Crystal, Symmetry, Case, Theory, Remark, Highest-frequency Γ mode without LO–TO splitting [1/cm], experimental value
L12 LuAl3, Pm-3m, -, GGA-PBEsol, without LO-TO splitting, 291, -
B1 sodium chloride, -, +1.5% isotropic strain within the (001) plane, optB88-vdW, without LO-TO splitting, 187, "NaCl (Fm-3m): highest zone-centre phonon = 164 cm⁻¹ (film, far-infrared transmission)"
AgCuAl intermetallic, "F4̄3m, cubic", -, EAM (force field), without LO-TO splitting, 228, -
spinel zinc thioaluminate, -, -, GGA-PBEsol, without LO-TO splitting, 443, -
Heusler ZrNi₂In, "Fm3̄m, cubic", -, GGA-PBEsol, without LO-TO splitting, 202, -
3C-silicon carbide, -, under 10 GPa, GGA-PBEsol, without LO-TO splitting, 827, "SiC (3C (zinc blende), F-43m) at ambient pressure: highest zone-centre phonon = 797.5 cm⁻¹ (292 K, FTIR reflectance)"
TaNbSi4, P4/mmm, -, GGA-PBEsol, without LO-TO splitting, 339, -
Li₂RhGa intermetallic, "F4̄3m, cubic", -, PET-OMAD-S (machine-learned potential), without LO-TO splitting, 431, -
sodium hexafluoroaluminate (Na₃AlF₆), "Fm3̄m, cubic", -, r²SCAN+rVV10, without LO-TO splitting, 646, "Na3AlF6 (P21/c): highest zone-centre phonon = 608 cm⁻¹ (powder, 295 K, ATR infrared)"
AgSn, I41/amd, -, GGA-PBEsol, without LO-TO splitting, 132, -
TaTiW₂ intermetallic, "P4/mmm, tetragonal", -, r2SCAN meta-GGA, without LO-TO splitting, 268, -
LuPd₂Sn intermetallic, "Fm3̄m, cubic", -, GGA-PBEsol, without LO-TO splitting, 138, -
zinc blende gallium arsenide, -, +3% isotropic strain within the (111) plane, GGA-PBEsol, without LO-TO splitting, 261, "unstrained GaAs (F-43m): highest zone-centre phonon = 269.1 cm⁻¹ (polycrystal, 295 K, micro-Raman)"
rock salt scandium arsenide, -, -2.4% isotropic strain within the (001) plane, GGA-PBEsol, without LO-TO splitting, 285, -
Na3As-type lithium phosphide, -, -1% isotropic strain within the (0001) plane, PBEsol+D3, without LO-TO splitting, 520, -
TaWMoRu intermetallic, "F4̄3m, cubic", -, r2SCAN meta-GGA, without LO-TO splitting, 241, -
C-type aluminum metaphosphate, "Cc, monoclinic", -, r²SCAN+rVV10, without LO-TO splitting, 1358, -
ordered In₀.₅Ga₀.₅N, "P3m1, trigonal", -, GGA-PBEsol, without LO-TO splitting, 646, -
sodium tin nitride (NaSnN), "P6₃mc, hexagonal", -, PET-OMAD-S (machine-learned potential), without LO-TO splitting, 533, -
cubic potassium tantalate, -, -0.75% isotropic strain within the (001) plane, GGA-PBEsol, without LO-TO splitting, 560, "unstrained KTaO3 (Pm-3m): highest zone-centre phonon = 546 cm⁻¹ (single crystal, 300 K, hyper-Raman scattering)"
NbW₃ intermetallic, "Pm3̄m, cubic", -, r2SCAN meta-GGA, without LO-TO splitting, 229, -
Nb₂CN, "Pmm2, orthorhombic", "+2% biaxial strain in (100), no Poisson relaxation", GGA-PBE, without LO-TO splitting, 562, -
boron nitride (BN), "F4̄3m, cubic", -, GGA-PBEsol, without LO-TO splitting, 1049, "highest zone-centre phonon = 1056 cm⁻¹ (zinc blende (cubic), Raman scattering)"
CaPt5, P6/mmm, -, GGA-PBEsol, without LO-TO splitting, 237, -
indium(I) bromide (InBr), "Cmcm, orthorhombic", -, r2SCAN meta-GGA, without LO-TO splitting, 96, -
Cs₈Ta₇SbF₄₈, "R3̄, rhombohedral", -, r2SCAN meta-GGA, without LO-TO splitting, 686, -
antifluorite potassium selenide, -, under 4 GPa, GGA-PBEsol, without LO-TO splitting, 165, -
Ag₃In intermetallic, "Pmm2, orthorhombic", -, GGA-PBEsol, without LO-TO splitting, 168, -
LiRaCl3, R-3c, -, r2SCAN meta-GGA, without LO-TO splitting, 316, -
cubic tungsten trioxide, -, -2.4% [111] uniaxial strain, r2SCAN meta-GGA, without LO-TO splitting, 612, -
B3 aluminum phosphide, -, +2% [111] uniaxial strain, GGA-PBEsol, without LO-TO splitting, 431, "unstrained AlP (sphalerite, F-43m): zone-centre TO phonon = 439 cm⁻¹ (298 K)"
NaBe2(BO3)F2, R32, -, r2SCAN meta-GGA, without LO-TO splitting, 1321, -